Simulation summary

Q: What does optB88-vdW give for VFeRhPt [Pmmm, No. 47] (+1% uniaxial strain along [001]) (remark: doubtful)?
A: The net spin moment is 0.43 μB/atom.

Task: estimate the r²SCAN result for CaLaCo2N2 [P-4m2].
Answer: net spin moment 0.00 μB/atom

Q: What does r²SCAN give for LiSc2O3 [P63/mmc] (remark: the magnetic order is undecided)?
A: The net spin moment is 0.00 μB/atom.

Task: estimate the r²SCAN result for YCo4Sb2 [P42/mnm].
Answer: net spin moment 0.89 μB/atom

Q: What does r²SCAN give for GdLuV2O8 [I-4m2]?
A: The net spin moment is 0.58 μB/atom.

Task: estimate the r²SCAN result for Y6IrSi2 [P-62m, No. 189].
Answer: net spin moment 0.17 μB/atom

Task: estimate the MGGAC result for SRO (SrRuO3) [Imma, No. 74].
Answer: net spin moment 0.40 μB/atom
Measurements on SrRuO3 (orthorhombic perovskite, Pnma) find a saturation moment per atom of 0.32 μB (single crystal, magnetization).

Q: What does WC give for UAgSi [P6_3/mmc, No. 194]?
A: The net spin moment is 0.77 μB/atom.

Q: What does r²SCAN give for Mn2FeAl [Pmm2, No. 25]?
A: The net spin moment is 0.00 μB/atom.

Q: What does r²SCAN give for BaMn3S4 [Pbcm]?
A: The net spin moment is 0.00 μB/atom.

Task: estimate the r2SCAN+rVV10 result for NiGeO4 [Pnma, No. 62].
Answer: net spin moment 0.00 μB/atom

Q: What does r2SCAN+rVV10 give for C20H12N4NiS8 [P-1, No. 2]?
A: The net spin moment is 0.00 μB/atom.

Task: estimate the r²SCAN result for CsKSn2O3 [R32, No. 155].
Answer: net spin moment 0.00 μB/atom

Q: What does r²SCAN give for MgZrMn4 [F-43m, No. 216]?
A: The net spin moment is 0.00 μB/atom.

Q: What does r²SCAN give for ZrPd6Sn [Fm-3m, No. 225]?
A: The net spin moment is 0.00 μB/atom.

Q: What does r2SCAN+rVV10 give for orthorhombic Sb2Se3 [Pnma]?
A: The net spin moment is 0.00 μB/atom.

Q: What does HSE give for Zn3Al2As4 [I-42m, No. 121]?
A: The net spin moment is 0.00 μB/atom.

Task: estimate the HSE result for TiRuP4 [P2/m, No. 10].
Answer: net spin moment 0.00 μB/atom

Task: estimate the r2SCAN+rVV10 result for Ni4Au2Si7 [C2/m].
Answer: net spin moment 0.00 μB/atom

Q: What does r²SCAN give for La2Y3Ge4 [P2_1/c, No. 14]?
A: The net spin moment is 0.04 μB/atom.

Q: What does r2SCAN+U+rVV10 give for TlCuSbBr6 [C2, No. 5]?
A: The net spin moment is 0.00 μB/atom.

Task: estimate the r²SCAN result for HfZrCu3 [Cmcm, No. 63].
Answer: net spin moment 0.06 μB/atom

Task: estimate the r2SCAN+U result for VB2O4 [Pccn, No. 56].
Answer: net spin moment 0.00 μB/atom

Q: What does r²SCAN give for Zr5Al2Sb [I4/mcm, No. 140]?
A: The net spin moment is 0.00 μB/atom.

Q: What does r²SCAN give for UNi4In [F-43m, No. 216]?
A: The net spin moment is 0.00 μB/atom.

Q: What does r²SCAN give for Ti3W4Si4N13 [P-3m1, No. 164]?
A: The net spin moment is 0.00 μB/atom.

Q: What does r²SCAN give for LaGeAsO6 [P312]?
A: The net spin moment is 0.00 μB/atom.

Q: What does r²SCAN give for B33 ZrNi [Cmcm]?
A: The net spin moment is 0.00 μB/atom.

Q: What does r2SCAN+D3(BJ) give for VPd6In [P4/mmm]?
A: The net spin moment is 0.14 μB/atom.

Task: estimate the r²SCAN result for Ag2HfIn [Fm-3m].
Answer: net spin moment 0.00 μB/atom

Q: What does r2SCAN+U give for La2NiTiO6 [P21/m]?
A: The net spin moment is 0.00 μB/atom.

Q: What does r2SCAN+rVV10 give for Ba4P6N12S [I-43m, No. 217]?
A: The net spin moment is 0.00 μB/atom.